{"compound": "normal spinel Mg2SnO4", "space_group": "Fd-3m", "method": "r2SCAN+SOC", "valence split off energy [eV]": 0.026, "valence spin splitting [meV]": 0.00, "valence spin splitting coefficient α [eV Å]": 0.00, "conduction spin splitting [meV]": 0.00, "conduction spin splitting coefficient α [eV Å]": 0.00}
{"compound": "GaZn₂AuLa", "space_group": "Imm2", "method": "r2SCAN meta-GGA", "field gradient Vzz (La) [×10²¹ V/m²]": 3.74, "field gradient's asymmetry (La)": 0.22, "quadrupole coupling size (La) [MHz]": 18.6, "highest NQR line (La) [MHz]": 3.97, "field gradient Vzz (Ga) [×10²¹ V/m²]": 2.37, "field gradient's asymmetry (Ga)": 0.35}
{"compound": "Bi₄GeSe₇", "space_group": "P-3m1", "system": "Se vacancy, 2d site at (1/3, 2/3, 0.65)", "method": "r2SCAN+rVV10 with HSE06 band edges", "remark": "By its imaginary polar vibration the perfect crystal would distort at 0 K, and these numbers are for the undistorted form", "unpaired electrons (charge +2)": 0.00, "unpaired electrons (charge +1)": 1, "unpaired electrons (charge 0)": 0.00}
{"compound": "vanadium dioxide(B)", "space_group": "C2/m", "method": "r2SCAN meta-GGA", "magnetisation [T]": 0.34, "size of the spin polarisation at Fermi level [%]": 100, "lead of parallel spins over the best other order [meV per magnetic atom]": 10}
{"compound": "WPd6Ga", "space_group": "P4/mmm", "method": "r2SCAN meta-GGA", "volume [Å³/atom]": 14.8}
{"compound": "(101) HfSc₂P₂ surface", "space_group": "P4/mbm", "system": "t_film = 12.7 Å", "method": "DFT (PBEsol)", "surface energy [J/m2]": 2.02}
{"compound": "AlLaBaO₄", "space_group": "P2₁2₁2₁", "method": "r2SCAN meta-GGA", "formation energy [eV/atom]": -3.43}
{"compound": "Cr₅CsTe₈", "space_group": "C2/m", "method": "HSE06 hybrid DFT", "computed gap of one spin [eV]": 1.44}
{"compound": "WSi₃C₄", "space_group": "Amm2", "method": "DFT (PBEsol)", "volume [Å³/atom]": 11.1}
{"compound": "double perovskite TaLa₂NaO₆", "method": "r2SCAN meta-GGA", "static dielectric constant": 26.4}
{"compound": "zirconium silicate", "space_group": "I4₁/amd", "system": "Al at the Si position next to Y at the Zr position", "method": "HSE06 hybrid DFT", "remark": "the host may rearrange around Al_Si–Y_Zr(+1)", "binding energy (positive if they attract) (Fermi level at the valence band's top) [eV]": 0.11}
{"compound": "thorium mononitride", "space_group": "P4/nmm", "method": "r2SCAN meta-GGA", "bulk modulus [GPa]": 40, "observed": "ThN (NaCl-type, Fm-3m): bulk modulus 175 GPa (synchrotron XRD)"}
{"compound": "Ti2PtCu", "space_group": "P21/m", "method": "r2SCAN meta-GGA", "elastic constant (C46) [GPa]": -9.8}
{"compound": "monoclinic LiVO3", "space_group": "C2/c", "system": "electrons", "method": "HSE06+SOC", "remark": "The electrons are so heavy that they may hop rather than move in bands, which the calculation assumes", "Seebeck coefficient at 300 K (doping 1e+18 per cm³) [μV/K]": -727, "Seebeck coefficient at 300 K (doping 1e+19 per cm³) [μV/K]": -529, "Seebeck coefficient at 300 K (doping 1e+20 per cm³) [μV/K]": -331, "Seebeck coefficient at 300 K (doping 1e+21 per cm³) [μV/K]": -140}
{"compound": "Al₃GaP₃Sb", "space_group": "R3m", "method": "TPSS", "formation energy [eV/atom]": -0.41}
{"compound": "SnCrTlTe₄", "space_group": "Pm", "method": "r2SCAN+rVV10", "computed band gap with spin-orbit coupling [eV]": 0.00}
{"compound": "Ga₃B₂NAs₄", "space_group": "R3m", "method": "r2SCAN meta-GGA", "lowest optical phonon at the zone centre (negative if imaginary) [cm⁻¹]": 55.22}
{"compound": "C₁₅H₈BrNS₂", "space_group": "P-1", "method": "r2SCAN+rVV10 shifted to the HSE06 gap", "refractive index at 589 nm (at 8° from b)": 1.61, "refractive index at 589 nm (at 32° from a)": 2.17, "refractive index at 589 nm (at 27° from c)": 2.59}
{"compound": "bixbyite indium(III) oxide", "space_group": "Ia-3", "system": "O interstitial next to an O interstitial", "method": "HSE06 hybrid DFT", "net spin moment (charge +2) [μB]": 0, "net spin moment (charge +1) [μB]": 1, "net spin moment (charge 0) [μB]": 0, "net spin moment (charge -2) [μB]": 0}
{"compound": "TiTlLi₃S₄", "space_group": "P-43m", "system": "Ti vacancy", "method": "r2SCAN+rVV10 with HSE06 band edges", "remark": "further charges may be stable", "transition level above valence band (+2/+1) [eV]": 1.46, "transition level below conduction band (+2/+1) [eV]": 2.14, "transition level above valence band (+1/0) [eV]": 1.54, "transition level below conduction band (+1/0) [eV]": 2.06, "transition level above valence band (0/-2) [eV]": 2.41, "transition level below conduction band (0/-2) [eV]": 1.20}
{"compound": "Ca₂CO₄", "space_group": "Pnma", "method": "r2SCAN meta-GGA", "lowest optical phonon at the zone centre (negative if imaginary) [cm⁻¹]": 64.69, "mean electronic relative permittivity": 2.978, "long-wavelength refractive index (mean over directions)": 1.726}
{"compound": "SnCd₃Se₂Te₂", "space_group": "Fmm2", "method": "DFT-LDA", "remark": "doubtful: it includes the strain energy of another functional's geometry", "formation energy [eV/atom]": -0.31}
{"compound": "PdTa", "space_group": "P4/nmm", "method": "r2SCAN meta-GGA", "resistivity times mean free path along worst axis [×10⁻¹⁶ Ω m²]": 20.6}
{"compound": "Rb₂GeS₃", "space_group": "C2/m", "system": "hole transport", "method": "HSE06+SOC", "Seebeck coefficient at 600 K (doping 1e+18 per cm³) [μV/K]": 758, "Seebeck coefficient at 600 K (doping 1e+19 per cm³) [μV/K]": 560, "Seebeck coefficient at 600 K (doping 1e+20 per cm³) [μV/K]": 363, "Seebeck coefficient at 600 K (doping 1e+21 per cm³) [μV/K]": 177}
{"compound": "κ-NiMo₄Hf₉", "method": "r2SCAN meta-GGA", "mean Bader basin volume (Hf) [Å³]": 18.2, "mean Bader basin volume (Mo) [Å³]": 22.2, "mean Bader basin volume (Ni) [Å³]": 21.6}
{"compound": "cadmium disulfate", "space_group": "P-1", "method": "PET-OMat-S (machine-learned potential)", "volume [Å³/atom]": 16.4}
{"compound": "ZnCdMg₆O₈", "space_group": "P4/mmm", "method": "r2SCAN+SOC", "valence spin splitting [meV]": 0.00, "valence spin splitting coefficient α [eV Å]": 0.00, "conduction spin splitting [meV]": 0.00, "conduction spin splitting coefficient α [eV Å]": 0.00}
{"compound": "PtAgBi6", "space_group": "R-3", "method": "r2SCAN meta-GGA", "lattice constant a [Å]": 6.971, "lattice constant c [Å]": 16.61}
{"compound": "GaScN₂", "space_group": "Cm", "method": "HSE06 hybrid DFT", "computed band gap [eV]": 3.01}
{"compound": "Zn₃AgCu₂", "space_group": "P4/mmm", "method": "r2SCAN meta-GGA", "reflectance (450 nm) [%]": 46, "reflectance (550 nm) [%]": 65, "reflectance (633 nm) [%]": 94, "reflectance (650 nm) [%]": 95}
{"compound": "AuAg₅Pd₆", "space_group": "C2/m", "method": "r2SCAN meta-GGA", "unscreened plasma energy of free electrons [eV]": 5.86, "least unscreened plasma energy over polarisations [eV]": 5.64, "plasmonic quality −ε1/ε2 at 633 nm": 0.41, "sunlight absorbed by an opaque piece [%]": 34, "daylight through a 10 nm film [%]": 28, "width of hyperbolic range [eV]": 0.00}
{"compound": "EuZnGe", "space_group": "P63/mmc", "method": "r2SCAN meta-GGA", "magnetic moment [μB/atom]": 2.34, "observed": "saturation moment per atom 2.333 μB (hexagonal ZrBeSi-type, single crystal, in a saturating field, 1.8 K, SQUID magnetometry)"}